DFT results

BEEF-vdW predicts that lithium metavanadate (space group Cm, monoclinic) has a volume per atom of 15.7 Å³/atom.

r²SCAN predicts that Bi3Sn3Sc10 (space group P-62m, hexagonal) (remark: metallic, and in good metals electrons carry most of the heat) has a bulk modulus divided by modulus of rigidity of 1.56, a longitudinal sound velocity of 4.65 km s⁻¹, a sound velocity v_T (shear mode) of 2.73 km s⁻¹, an average speed of sound of 3.03 km s⁻¹, a θ_Debye of 313 K and a minimal lattice thermal conductivity (k_min) of 0.68 W/mK.

r2SCAN+rVV10 predicts that ordered Hg0.75Cd0.25Te (space group P-43m, cubic) has a net spin moment of 0.00 μB per atom.

r2SCANh gives SnZn6Cu12Si5Te12S12 (space group C2, monoclinic) a calculated band gap E_g of 1.53 eV.

r²SCAN predicts that YZrO3 (space group C2) has an ω_max of 631 1/cm, a frequency of the highest longitudinal optical (LO) mode at the Γ point of 631 1/cm, an average phonon wavenumber of 324 1/cm, a Debye characteristic temperature from the first moment of the phonon spectrum of 622 K, a width of the largest phonon bandgap of 0 1/cm and a zero-point vibrational energy (ZPVE) of 60.3 meV per atom.

PET-MAD-S 1.6 (machine-learned potential) gives Al9NbTi2 (space group Immm, orthorhombic) a volume per atom of 15.7 Å³/atom.

r²SCAN gives Ir4YCa (space group F-43m, cubic) (remark: metallic, and in good metals electrons carry most of the heat) a bulk modulus divided by modulus of rigidity of 2.60, a longitudinal sound velocity of 4.64 km s⁻¹, a sound velocity v_T (shear mode) of 2.34 km s⁻¹, an average speed of sound of 2.63 km s⁻¹, a θ_Debye of 299 K and a minimal lattice thermal conductivity (k_min) of 0.76 W/mK.

r²SCAN gives AuRh2Sc2 (space group P4/mbm, tetragonal) a real dielectric function ε_1(633 nm) of -2.9 and an ε″(633 nm) of 21.

r2SCAN+rVV10 gives Ba5Sb3 (space group P6_3/mcm, hexagonal) a bulk modulus of 29 GPa.

r2SCAN+U gives Na2CeCO7P (space group P2_1/m, monoclinic) a principal component of the electric field gradient at the sodium site of -1.09 ×10²¹ V/m², a η_Q(Na) of 0.16, a magnitude of C_Q(Na) of 2.75 MHz, a max. NQR freq. (Na) of 1.38 MHz, a principal component of the electric field gradient at the carbon site of 3.21 ×10²¹ V/m² and a η_Q(C) of 0.28.

r²SCAN predicts that AlBaKO3 (space group Cc, monoclinic) has a ΔE_f of -2.66 eV per atom.

r²SCAN predicts that DyGa6 (space group P4/nbm) has a DOS at E_F of 0.14 per eV per atom.

PET-OMAD-S (machine-learned potential) predicts that potassium azide (space group R-3m, rhombohedral) has a C44 of 1.30 GPa, a VRH Poisson's ratio of 0.395, a speed of sound (longitudinal, polycrystalline) of 3.602 km s⁻¹, a v_t (polycrystal) of 1.502 km s⁻¹ and a Debye temperature derived from elastic moduli of 185.5 K.

r²SCAN gives In4Pt2Mg (space group R-3m, rhombohedral) an elastic modulus c11 of 104 GPa, an elastic modulus c12 of 57.4 GPa, an elastic modulus c13 of 48.8 GPa, an elastic modulus c33 of 118 GPa, an elastic modulus c44 of 21.3 GPa and an elastic modulus c14 of -6.6 GPa.

r2SCAN+U gives MgCrVO4 (space group Imma) a closest Mg–O contact distance of 1.97 Å, a closest Cr–O contact distance of 2.00 Å and a closest V–O contact distance of 2.01 Å.

r²SCAN gives the V2BC(111) surface (space group Cmcm, orthorhombic) a workfunction of 4.45 eV.

r²SCAN gives Zn2PN3 (space group Cmc21) a Debye average elastic wave velocity (v_m) of 4.89 km s⁻¹, a maximum sound velocity over all directions of 8.31 km s⁻¹, a speed of the slowest acoustic mode in its slowest direction of 4.11 km s⁻¹, a characteristic acoustic impedance of the polycrystalline material of 42.5 MRayl and a κ_min (Cahill, 300 K) of 1.45 W/mK.

r²SCAN predicts that ZrSc2MgO (space group P4/mmm, tetragonal) has a ΔE_f of -1.27 eV per atom.

r²SCAN gives Nb3As (space group P42/n) a D_calc of 8.46 g/cc, an E_compound − E_competing phases of -29 meV per atom, an atomisation energy per atom of 6.05 eV per atom and a Fermi-level density of states of 0.60 per eV per atom.

r²SCAN predicts that Ir2GaBa4O10 (space group Cmc2_1, orthorhombic) has an Ir 5d orbital occupancy per atom of 6.6, a centroid of the occupied Ir 5d PDOS (E_VBM = 0) of -4.22 eV, an O 2p orbital occupancy per atom of 5.0 and a centroid of the occupied O 2p PDOS (E_VBM = 0) of -3.34 eV.

r2SCAN+U gives HoVO3 (space group Pnma) an rms atomic displacement of holmium per Cartesian direction at 298 K of 0.065 Å, an rms atomic displacement of vanadium per Cartesian direction at 298 K of 0.056 Å and an rms atomic displacement of oxygen per Cartesian direction at 298 K of 0.073 Å.

r2SCAN+rVV10 gives amorphous aluminum lanthanum hafnium oxynitride (La/(Al+La+Hf) = 0.17, Hf/(Al+La+Hf) = 0.1, N/(N+O) = 0.29) (remark: a learned potential made the glass) a material density of 4.626 g/cc, a Young's modulus of elasticity of 134.346 GPa, an average cation coordination of 4.829, a mean bond length ⟨d⟩ of 2.036 Å and a formation energy E_f of -2.760 eV per atom.

MACE-MPA-0 (machine-learned potential) gives BiMgAsO4 (space group Cm, monoclinic) (remark: doubtful: the cell and its end members may not have kept one structure) an alloy formation enthalpy from the C2/m parent compounds MgBi2O4 and MgAs2O4 of 20.34 meV per atom.

r²SCAN gives the GaNi2AgF8(010) surface (space group Cmmm, orthorhombic) (10.1 Å film) a largest local magnetic moment (spin contribution) of 1.759 Bohr magnetons.

r²SCAN predicts that Rh3CaO4 (space group Pm-3n, cubic) has a volume per atom of 11.5 Å³/atom.

r²SCAN gives LiZn(CO3)(OH) (space group Pmn21) a conduction-band Fröhlich electron–phonon coupling constant of 2.93, a polaronic binding energy of a conduction electron of 167 meV, an electron polaron effective mass of 1.0 m₀ and a mean energy of the longitudinal polar phonons of 55 meV.

HSE predicts that GaCo4Y (space group F-43m, cubic) has a net spin moment of 1.21 μB per atom. Measurements on GaCo4Y (alloy, P6/mmm) find a saturation moment per atom of 0.7167 μB (4 K, magnetisation to 9 T).

r²SCAN predicts that Pd4Zn5Al (space group C2/m) has an imaginary dielectric function ε_2 (interband only) at 0.5 eV of 84, an imaginary dielectric function ε_2 (interband only) at 0.75 eV of 47, an imaginary dielectric function ε_2 (interband only) at 1 eV of 25, an imaginary dielectric function ε_2 (interband only) at 1.25 eV of 11, an imaginary dielectric function ε_2 (interband only) at 1.5 eV of 5.8 and an imaginary dielectric function ε_2 (interband only) at 2 eV of 3.1.

r2SCAN with HSE06 band edges gives nickel replacing tin in SnCuTb3S7 (space group P6_3, hexagonal) (remark: further charges may be stable) a ZPL (e⁻ capture at q = -1) of 1.37 eV, a Franck-Condon shift d_FC for capture of an electron by a center of charge -1 of 0.38 eV, a mean phonon energy of the q → q − 1 electron-capture transition with q = -1 of 30 meV, a lower bound on the HR factor for electron capture at charge -1 of 12.6, a classical energy barrier to non-radiative electron capture by the defect in charge state -1 of 0.66 eV and an emission peak energy for radiative electron capture in charge state -1 of 1.00 eV.

r²SCAN gives GaCuMg4 (space group C2/c, monoclinic) a mean Bader basin volume V_Bader of Mg of 8.6 Å^3, a mean Bader basin volume V_Bader of Cu of 34.6 Å^3 and a mean Bader basin volume V_Bader of Ga of 46.7 Å^3.

r2SCAN+U predicts that Ti2CrSr3O9 (space group C2/m, monoclinic) has an E(VB) − E(VB−1) in the spin channel of the valence-band maximum of 0.00 eV.

r2SCAN+rVV10 predicts that As2P (space group C2/m, monoclinic) has a hole effective mass at 24° from [101] of 0.23 m₀, a hole effective mass along the b axis of 0.99 m₀ and a hole effective mass at 13° from [10−1] of 1.3 m₀.